First-principles data

formula  space group  case  functional  calculated VBM–CBM gap [eV]  lab value
Ni$_{3}$Co$_{2}$Sb(PO$_{4}$)$_{6}$  P1, triclinic  -  HSE  0.38  -
CaMn6P4  P-6m2  -  HSE  0.00  -
Cu$_{2}$Si  Cmcm, orthorhombic  -  HSE  0.00  -
V$_{3}$Pd  Pm$\bar{3}$n, cubic  at the lattice parameters of V$_{3}$Ni  r2SCAN+rVV10  0.00  unstrained V3Pd (A15, Pm-3n): band gap 0 eV (a metal, no gap)
orthorhombic mercuric oxide  -  +2% (001) biaxial strain  evGW0@r2SCAN  2.86  unstrained HgO (Pnma): band gap 1.9 eV (powder)
LaScTeO$_{6}$  P$\bar{3}$1c, trigonal  -  HSE  5.32  -
RbLi2AsS4  I-42m, no. 121  -  HSE  3.03  -
Mg$_{3}$CdO$_{4}$  Cmmm, orthorhombic  under an applied pressure of 15 GPa  HSE  4.31  -
Hg$_{3}$Ge$_{18}$O$_{6}$N$_{20}$  P$\bar{6}$, hexagonal  -  HSE  0.00  -
Bi$_{3}$As$_{5}$O$_{12}$  P1, triclinic  -  DD-RSH-CAM with spin-orbit coupling  4.37  -
TaNbPt  Fmmm, orthorhombic  at the lattice parameters of TaNbNi  HSE  0.00  -
CdI2-type hafnium disulfide  -  +3.6% strain along the [1$\bar{1}$00] axis, no transverse cell relaxation  M05  2.87  HfS2 (P-3m1): band gap 1.96 eV (n-type)